DFT results

formula  symmetry  method  remark  result  experiment
NaCuS  P-6m2  r2SCAN0  -  calculated smallest direct gap 2.440 eV  -
amorphous Zn72Al28 oxide  -  r2SCAN+rVV10  a learned potential made the glass  density 4.71 g/cm³  -
Ba2BiInS5  Cmc2_1  r2SCAN+rVV10  -  binding energy of a hydrogen-like donor 13.8 meV; orbital radius of a hydrogen-like donor 24.7 Å; static permittivity that screens a point charge 21.3  -
AuIn3As2Te2  P-4m2  r²SCAN  -  energy of formation -0.33 eV/atom  -
Rb2ReF6  P-3m1  HSE06  -  calculated least direct gap 4.18 eV  -
YNi2P2  Fddd  r²SCAN  -  density 5.974 g/cm³; mean distance to the nearest neighbour 2.323 Å; lattice constant a 5.544 Å; lattice constant b 9.404 Å; lattice constant c 11.44 Å; mean distance from the P site to its 4 nearest neighbours 2.200 Å  -
Ti3PdPt2ZnIn2  Amm2  r²SCAN  -  nearest neighbours (Pd–Zn) 2.56 Å; nearest neighbours (Pt–Zn) 2.65 Å; nearest neighbours (Pd–In) 2.70 Å; nearest neighbours (Ti–Pd) 2.74 Å; nearest neighbours (Ti–Pt) 2.75 Å  -
Tl3SmAc2Se6  C2/m  r2SCAN+rVV10 shifted to the HSE06 gap  -  refractive index at 589 nm (along a) 2.89; refractive index at 589 nm (along b) 2.89; refractive index at 589 nm (perpendicular to the ab plane) 2.91  -
BaZn3Al  I4mm  r2SCAN+rVV10  -  energy of formation -0.20 eV/atom  -
Sc6P2Te3S  C2/m  r²SCAN  -  states at the Fermi level per eV per atom of its element (Sc 3d) 0.82; states at the Fermi level per eV per atom of its element (P 3p) 0.057; states at the Fermi level per eV per atom of its element (Te 5s) 0.006; states at the Fermi level per eV per atom of its element (Te 5p) 0.087; states at the Fermi level per eV per atom of its element (S 3p) 0.034  -
Na2Ga2GeSe6  Fdd2  r2SCAN and r2SCAN+rVV10  -  static permittivity 9.1  -
CrVO5  Pnma  r2SCAN+U  -  volume 13.2 Å³/atom  -
Cd2FeIrO6  P21/c  r2SCAN+U  -  volume 11.2 Å³/atom  -
double perovskite LiLa2OsO6  -  r²SCAN  -  mean Bader basin volume (Li) 2.9 Å³; mean Bader basin volume (La) 17.7 Å³; mean Bader basin volume (Os) 10.4 Å³; mean Bader basin volume (O) 12.6 Å³  -
La2Ni3Rh  R-3m  r²SCAN  -  interband ε2 (3 eV) 22; interband ε2 (5 eV) 8.7  -
AlSb  F-43m  r²SCAN  -  volume 29.5 Å³/atom  volume = 28.86 Å³/atom (diffraction)